Values from experiment

In the laboratory, RbPaF6 (Cmme, Z = 4, X-ray diffraction) shows a unit-cell volume of 567.2 Å³.

In the laboratory, AgCd (β', CsCl type, Pm-3m, 2 atoms per cell, 298 K) shows a unit-cell volume of 36.93 Å³.

According to lab measurements, BiFeO3 (rhombohedrally distorted perovskite, R3c, hexagonal axes, Z = 6, ceramic, 298 K) has a unit-cell volume of 373.8 Å³.

In the laboratory, Sr (ccp, Fm-3m, 4 atoms per cell, 298 K, average of several determinations, X-ray diffraction) shows a unit-cell volume of 225.4 Å³.

According to lab measurements, PdO (P42/mmc, Z = 2, X-ray and neutron diffraction) has a unit-cell volume of 48.93 Å³.

According to lab measurements, Be12Ti (D2b, I4/mmm, Z = 2, alternative cell to larger D2a cell) has a unit-cell volume of 226.4 Å³.

According to lab measurements, Mg2SiO4 (Pnma, Z = 4, 77 K, diffraction) has a unit-cell volume of 288.7 Å³.

According to lab measurements, Tl2SnCl6 (K2PtCl6 type (J1_1), Fm-3m, 36 atoms per cell) has a unit-cell volume of 997 Å³.